As measured, MgAl2O4 (normal spinel, Fd-3m) has a bulk modulus of 191 GPa (powder).
Task: estimate the r²SCAN result for inverse spinel MgAl2O4 (P4_122, #91).
Answer: incompressibility 213 GPa

Q: What does r²SCAN give for Hf3Se (I-4)?
A: The mean net atomic charge of Hf from Bader analysis is 0.56 e and the mean net atomic charge of Se from Bader analysis is -1.68 e.

Q: What does r2SCAN+rVV10 give for R-3m CuRhO2(01-12) on F-43m SiC(100)?
A: The shortest nearest-neighbour distance across the interface is 1.68 Å.

Q: What does r2SCAN+rVV10 with HSE06 band edges give for an indium monoselenide (0001) [P6_3/mmc]/rhombohedral molybdenum disulfide (0001) junction?
A: The ΔE_v (film relative to the substrate) is 0.02 eV and the ΔE_c (film relative to the substrate) is -0.27 eV.

Task: estimate the r²SCAN result for MnSc4S7 (Cm, #8).
Answer: TDDFT absorption depth at 30.4 nm 16.9 nm, TDDFT absorption depth at 58.4 nm 15.2 nm, 30.4 nm reflectivity calculated with time-dependent DFT 0.77 % and 58.4 nm reflectivity calculated with time-dependent DFT 15.0 %

Q: What does r2SCAN with HSE06 band edges give for Ge on Te's site in MgGeTeO6 (P-31c) (in equilibrium with the phases into which the crystal would decompose) (remark: further charges may be stable)?
A: The ΔE_f(q = -1) with the Fermi energy at the VBM is 5.21 eV and the ΔE_f(q = -2) with the Fermi energy at the VBM is 7.96 eV.

Q: What does r2SCAN+rVV10 give for MnNbTe2 (Cmce, #64)?
A: The n(Mn 3d) per atom summed over filled states is 5.7, the mean energy of the filled manganese 3d states measured from the Fermi level is -2.96 eV, the n(Nb 4d) per atom summed over filled states is 4.4, the mean energy of the filled niobium 4d states measured from the Fermi level is -2.50 eV, the n(Te 5s) per atom summed over filled states is 1.8 and the mean energy of the filled tellurium 5s states measured from the Fermi level is -11.87 eV.

Task: estimate the PBEsol result for the (0001) facet of Ni3Au2In2 (R-3m, #166) (20.0 Å film).
Answer: work function 4.7 eV

Task: estimate the r²SCAN result for Ca3MgAu2 (Immm, #71).
Answer: density of electronic states at ε_F 0.56 per eV per atom

Q: What does LDA give for K3BrI2 (Imm2, #44)?
A: The calculated direct gap E_g,dir is 3.578 eV.

Task: estimate the r²SCAN result for Mg5Ga5Sn (P-6m2, #187).
Answer: ε_1 at 633 nm -35 and ε″(633 nm) 33

Task: estimate the r2SCAN+rVV10 result for Sn4SbTeSe2 (P2/m, #10).
Answer: R at λ = 450 nm 70 %, R at λ = 550 nm 70 %, R at λ = 633 nm 70 % and R at λ = 650 nm 70 %

Task: estimate the r²SCAN result for Y3IrSn3 (C2/m, #12) (remark: metallic, and in good metals electrons carry most of the heat).
Answer: ratio of bulk modulus to shear modulus 2.07, speed of sound (longitudinal) 4.25 km/s, v_t 2.30 km/s, mean acoustic wave velocity 2.57 km/s, T_D 261 K and lower limit of lattice thermal conductivity 0.58 W/mK

Task: estimate the r²SCAN result for CaScSn (Pnma, #62).
Answer: calculated E_gap 0.0 eV

Q: What does HSE06 give for C9H14BrNO (Cc, #9)?
A: The calculated E_gap is 4.6 eV.

Q: What does r²SCAN give for Pd3PtB (Immm, #71)?
A: The R at λ = 450 nm is 51 %, the R at λ = 550 nm is 59 %, the R at λ = 633 nm is 63 % and the R at λ = 650 nm is 64 %.